[PET-MAD-S 1.6 (machine-learned potential)] tetragonal AgBr (P42/mnm) (remark: doubtful: it relaxed to a cell whose proportions differ from the given one's by over 8%): volume per atom = 30.2 Å³/atom; vs observed: AgBr (Fm-3m): volume = 24.07 Å³/atom (diffraction)
[PET-MAD-S 1.6 (machine-learned potential)] cubic LiTiRhGe (F-43m): volume per atom = 13.7 Å³/atom
[r²SCAN+rVV10] MnRhBi3 (Cmmm): volume per atom = 25.0 Å³/atom
[r²SCAN+rVV10] monoclinic La4SiBiSe2 (P2/m): volume per atom = 30.9 Å³/atom
[r²SCAN] monoclinic Zn2In2NbN5 (P21): volume per atom = 13.7 Å³/atom
[r²SCAN] triclinic NbV2Mo6 (P-1): volume per atom = 15.3 Å³/atom
[r²SCAN] tetragonal B7N4P3 (I-4m2), uniaxially strained by +2% along [100]: volume per atom = 8.3 Å³/atom
[r²SCAN+D3(BJ)] rhombohedral ordered AsSbS1.5Te1.5 (R-3m): volume per atom = 25.6 Å³/atom
[r²SCAN] tetragonal MgAg2GeSe4 (I-4), uniaxially strained by +0.8% along [100]: volume per atom = 25.9 Å³/atom
[r²SCAN+rVV10] monoclinic Na2CePaTe4 (P2/m): volume per atom = 32.7 Å³/atom
[r²SCAN] trigonal Y3HfAl8 (P3m1): volume per atom = 19.4 Å³/atom
[r²SCAN] orthorhombic Al2Si6C7O (Pmc21): volume per atom = 10.5 Å³/atom
[GGA-PBEsol] trigonal Sc2InN3 (P-3m1): volume per atom = 11.7 Å³/atom
[r²SCAN] orthorhombic Mg6GaBi (Amm2): volume per atom = 22.6 Å³/atom
[r²SCAN] tetragonal Hf6RuZn (I4/mmm): volume per atom = 19.7 Å³/atom
[r²SCAN] tetragonal Cu2BaNb2O7 (I4/mmm): volume per atom = 12.9 Å³/atom
[DFT-LDA] orthorhombic GaTaO4 (Cmmm), uniaxially strained by +1% along [010]: volume per atom = 10.7 Å³/atom
[r²SCAN] FeNi2Ir (I-4m2): volume per atom = 11.9 Å³/atom
[r²SCAN] cubic Li2PtAs (F-43m): volume per atom = 13.7 Å³/atom
[r²SCAN+U] rhombohedral Ta3W(PO4)6 (R3): volume per atom = 14.3 Å³/atom
[r²SCAN] MgGeAl2In2Te8 (Cm): volume per atom = 31.1 Å³/atom
[GGA-PBEsol] trigonal ordered MgSe0.5Te0.5 (P3m1): volume per atom = 29.6 Å³/atom
[r²SCAN] trigonal CdScNpO6 (P-31c): volume per atom = 13.5 Å³/atom
[r²SCAN] UPuFeIr (F-43m): volume per atom = 17.3 Å³/atom
[r²SCAN+rVV10] KLiSeCl6 (P312): volume per atom = 26.7 Å³/atom
[Stillinger-Weber (force field)] wurtzite CdS (P63mc), -0.75% uniaxial strain along [1-100]: volume per atom = 24.7 Å³/atom; vs observed: unstrained CdS (P63mc): volume = 25.12 Å³/atom (diffraction)
[r²SCAN] orthorhombic NbWMoMn (Imm2): volume per atom = 15.0 Å³/atom
[r²SCAN] InAl3N4 (P21): volume per atom = 11.5 Å³/atom
[r²SCAN] trigonal TlRuSbO6 (P312): volume per atom = 12.6 Å³/atom
[WC] rhombohedral ordered MgS0.5Se0.5 (R-3m), at 2.5 gigapascals: volume per atom = 18.3 Å³/atom
[r²SCAN] tetragonal Er2CoGa8 (P4/mmm): volume per atom = 17.3 Å³/atom
[PET-OMAD-S (machine-learned potential)] monoclinic CsAlSe3 (Cc): volume per atom = 32.0 Å³/atom